DFT results

[DFT (r2SCAN)] BaCuSeS in Cmce: atomic volume = 23.3 A^3/atom
[DFT (r2SCAN)] LaIrGe in I41md: atomic volume = 22.7 A^3/atom
[r²SCAN+U] Sr2La2Cr3MoO12 in C2/m: atomic volume = 11.9 A^3/atom
[RPBE] B2 YRh in Pm-3m: atomic volume = 20.8 A^3/atom; vs experiment: volume = 19.77 Å³/atom (diffraction)
[BLYP] ZrVCu2Pb4 in P4mm: atomic volume = 23.7 A^3/atom
[SOGGA11] TiRhAs in F-43m: atomic volume = 17.1 A^3/atom; vs experiment: TiRhAs (Pnma): volume = 14.88 Å³/atom (diffraction)
[DFT (r2SCAN)] Sr2MoOS3 in P1: atomic volume = 21.4 A^3/atom
[r²SCAN+rVV10] K2SrPbBr6 in P21/c: atomic volume = 35.2 A^3/atom
[DFT (r2SCAN)] Mg5Rh4Ga2 in P-1: atomic volume = 16.1 A^3/atom
[MACE-MPA-0 (machine-learned potential)] Ti4CO2N in P4/mmm: atomic volume = 9.8 A^3/atom
[r²SCAN+SOC] Cd2SbI in I-42d: atomic volume = 38.1 A^3/atom
[DFT (r2SCAN)] Sc2NiAs in Pmmn: atomic volume = 18.8 A^3/atom
[r²SCAN+rVV10] Ba2AgInTe5 in Cmc2_1: atomic volume = 37.1 A^3/atom
[DFT (r2SCAN)] LiBa4Np3O12 in Im-3m: atomic volume = 16.3 A^3/atom
[MACE-MPA-0 (machine-learned potential)] Rh2GaAs in Pmc21: atomic volume = 15.8 A^3/atom
[LAK] AuTeI in P2_1/c: atomic volume = 36.8 A^3/atom; vs experiment: volume = 32.36 Å³/atom (diffraction)